HfPd9Bi2 [P4/mmm] by r2SCAN → bulk modulus 150 GPa
orthorhombic ZrPt2Zn [Pmmn, #59] by r2SCAN → absorption of a small sphere in water (400 to 700 nm) 13 μm²/μm³, absorption of a small sphere in water (700 to 1350 nm) 4.8 μm²/μm³
CaB2GeO6 [R-3] by r2SCAN → lowest optical phonon at the zone centre (negative if imaginary) 186.8 cm⁻¹, mean lattice thermal conductivity at 300 K 13.25 W/(m K), lattice thermal conductivity across the c axis at 300 K 15.67 W/(m K), lattice thermal conductivity along the c axis at 300 K 8.401 W/(m K), mean lattice thermal conductivity at 300 K with a single isotope of each element 13.55 W/(m K)
Cs2TlBiO4 [I-4] by r2SCAN → field gradient Vzz (Tl) 16.2 ×10²¹ V/m², field gradient's asymmetry (Tl) 0.00, field gradient Vzz (Bi) 5.06 ×10²¹ V/m², field gradient's asymmetry (Bi) 0.00, quadrupole coupling size (Bi) 51.7 MHz, highest NQR line (Bi) 8.61 MHz
Au3In2Sb2 [C2/m] by r2SCAN → field gradient Vzz (In) 11.5 ×10²¹ V/m², field gradient's asymmetry (In) 0.48, quadrupole coupling size (In) 214 MHz, highest NQR line (In) 35.0 MHz, field gradient Vzz (Sb) 11.4 ×10²¹ V/m², field gradient's asymmetry (Sb) 0.55
scheelite ThGeO4, CB electrons by HSE06 with spin–orbit coupling → highest power factor over relaxation time (with a coefficient of at least 100 microvolt per K, 300 K) 2.8 ×10¹⁰ W/(m K² s)
orthorhombic ZnAl4S7 [Pmn21, #31], Zn_i by the study of a defect in DD-RSH-CAM (on r²SCAN+rVV10's structures) → defect's donor level by DD-RSH-CAM, below the conduction-band bottom 2.92 eV, defect's deepest level by DD-RSH-CAM, from the nearer band edge 2.27 eV
CuFeRhO4 [P4122] by r²SCAN+U → calculated least direct gap 0.50 eV
Fe2NiB2 [P2/m] by LDA → density of states within about 0.4 eV of the Fermi level 1.053 states/eV per atom, spin polarisation near the Fermi level -34.86 %, largest spin moment on one atom 1.322 μB
PbHg4Zn4Sn3O16 [P2] by HSE06 → calculated least direct gap 1.53 eV, calculated band gap with spin-orbit coupling 1.47 eV
Rh2In3 [P-3m1] by r2SCAN → elastic constant (C11) 193 GPa, elastic constant (C12) 97.2 GPa, elastic constant (C13) 88.0 GPa, elastic constant (C33) 235 GPa, elastic constant (C44) 38.6 GPa, elastic constant (C14) -4.8 GPa
tetragonal Fe3Al [I4/mmm, #139] by r²SCAN with spin–orbit coupling → magnetic anisotropy constant 1.93 MJ/m³, magnetic anisotropy energy 0.20 meV per magnetic atom, magnetic anisotropy field 2.7 T, magnetic hardness parameter 0.87, bound on the energy product 642 kJ/m³, spin magnetisation 1.80 T; vs expt.: Fe3Al (Fm-3m): magnetic anisotropy constant = -0.008 MJ/m³ (298 K, annealed, fully ordered, 13.9 wt% Al), saturation magnetisation = 1.1 T (293 K)
hexagonal LaNi2In3 [P6/mmm, #191] by r2SCAN → mean Bader charge (La) 1.45 e, mean Bader charge (Ni) -0.58 e, mean Bader charge (In) -0.10 e
Ca3Mg6Sn2Si3 [P63/m], carriers: holes, per-atom: 0.1 by r2SCAN → superconducting temperature with 0.1 holes per atom in r2SCAN 10.0 K, superconducting temperature by anisotropic theory with 0.1 holes per atom in r2SCAN 11.0 K, electron-phonon coupling λ with 0.1 holes per atom in r2SCAN 0.96, logarithmic mean energy of the phonons that couple with 0.1 holes per atom in r2SCAN 13.4 meV
B1 AlN by PBEsol → volume 8.3 Å³/atom; vs expt.: AlN (P63mc): volume = 10.43 Å³/atom (diffraction)
monoclinic Ca6Ge8SbO24 [C2, #5] by r2SCAN → density 4.70 g/cm³, energy above competing phases 49 meV/atom, cohesive energy 5.24 eV/atom
tetragonal Ta3W2Ir [P4/mmm, #123] by r2SCAN → plasma frequency 4.83 eV, rms Fermi velocity 4.40 ×10⁵ m/s, resistivity times mean free path 10.6 ×10⁻¹⁶ Ω m², lowest plasma frequency 4.34 eV, highest plasma frequency 5.05 eV, resistivity times mean free path along best axis 9.68 ×10⁻¹⁶ Ω m²
triclinic C14H10N4 [P-1, #2] by r²SCAN+rVV10 → elastic constant (C45) 1.7 GPa, elastic constant (C46) 0.4 GPa, elastic constant (C56) -2.8 GPa
hexagonal InHf3N2 [P63/mmc, #194] by r2SCAN → interband ε2 (0.5 eV) 42, interband ε2 (0.75 eV) 35, interband ε2 (1 eV) 29, interband ε2 (1.25 eV) 30, interband ε2 (1.5 eV) 36, interband ε2 (2 eV) 29
ZrSiO4(110) with a ScAl3N4(010) [wurtzite (11-20)] overlayer by r²SCAN+rVV10 with HSE06 band edges → valence offset (film less substrate) 2.18 eV, conduction offset (film less substrate) 0.73 eV
trigonal Gd6RuSi2S14 [P3, #143] by r2SCAN → formation energy -1.81 eV/atom
monoclinic EuAt2·2H2O [C2/c, #15] by r2SCAN → electron mass (at 3° from c) 0.21 m_e, electron mass (along b) 0.22 m_e, electron mass (at 3° from the normal to the bc plane) 0.23 m_e
monoclinic BaMgB2O5 [P21/c, #14] by r2SCAN → volume 12.3 Å³/atom
monoclinic RbSrMgI5 [C2/c, #15] by r²SCAN+rVV10 → energy above hull 64 meV/atom, cohesive energy 3.05 eV/atom, density 3.72 g/cm³, formation energy with spin-orbit coupling -1.553 eV/atom